{"formula": "UO3 (P212121, 298.15 K): Standard enthalpy of formation from the elements of alpha-UO3 (the polymorph conventionally described as P-3m1) at 298.15 K and 1 bar, per mole of UO3; negative is exothermic. It is not a transition enthalpy: the same table gives -1223.8 kJ/mol for the stable gamma phase and no value for the P212121 high-pressure phase", "source": "experimental", "value [kJ/mol]": -1216.7}
{"formula": "BN (P63mc, powder, 298.15 K): Standard enthalpy of formation from the elements of graphite-like hexagonal BN (P63/mmc) at 298.15 K, uncertainty 2.1 kJ/mol; the same source gives -263.2 kJ/mol for wurtzite BN, so going from wurtzite to hexagonal raises the enthalpy by about 12.6 kJ/mol", "source": "experimental", "value [kJ/mol]": -250.6}
{"formula": "LaNbO4 (C2/c, powder, 298 K): Enthalpy of formation from the binary oxides (La2O3, Nb2O5, Sb2O5) at 298 K per mole of monoclinic LaNbO4 with 20% of Nb replaced by Sb (negative is exothermic; ±1.53)", "source": "experimental", "value [kJ/mol]": -132.01}
{"formula": "LaYbO3 (Pnma, polycrystal): Standard enthalpy of filling one oxygen vacancy with water vapour (H2O + vacancy + lattice O -> 2 OH) in LaYbO3 whose vacancies come from 10% Sr on the La site; negative is exothermic; uncertainty 26 kJ/mol; the two O sites are not distinguished", "source": "experimental", "value [kJ/mol]": -164}
{"formula": "BaTiO3 (P63/mmc, 6-layer polytype): Standard enthalpy of hydrating the oxygen vacancies that compensate Sc acceptors in hexagonal BaTi0.8Sc0.2O2.9 (H2O gas + O vacancy + lattice O to two OH), per mole of water; negative is exothermic", "source": "experimental", "value [kJ/mol]": -108}
{"formula": "AlHO2 (Pnma, powder): Gibbs energy rise on changing diaspore (Pnma) to boehmite (layered gamma-AlOOH), per mole of AlOOH; low end of the 2 to 6 kJ/mol range of published thermodynamic data (positive means diaspore is more stable)", "source": "experimental", "value [kJ/mol]": 2}
{"formula": "RbP(HO2)2 (P21/m, powder): Enthalpy absorbed on heating through the monoclinic P21/m to cubic superprotonic transition, per formula unit, with all Rb replaced by Cs (end member CsH2PO4)", "source": "experimental", "value [kJ/mol]": 11.6}
{"formula": "PbI2 (P-3m1, 2H to 12R polytype, 367 K): 2H to 12R first-order transition near 367 K", "source": "experimental", "value [kJ/mol]": 0.28}
{"formula": "AlNi3 (Pm-3m, polycrystal, 1537 K): Partial molar enthalpy of mixing of Ni in Al-rich γ'-(Ni,Pt)3Al with 18.1 at.% Pt replacing Ni (27.0 at.% Al) at 1537 K, per mole of Ni, relative to pure solid Ni; negative is exothermic (uncertainty 5.5 kJ/mol)", "source": "experimental", "value [kJ/mol]": -7.8}
{"formula": "LiNbO3 (R-3, powder): Enthalpy of ilmenite-type NaNbO3 (all Li replaced by Na, x = 1) above that of the stable orthorhombic perovskite NaNbO3; positive means the ilmenite is metastable (uncertainty 1.3 kJ/mol)", "source": "experimental", "value [kJ/mol]": 5.5}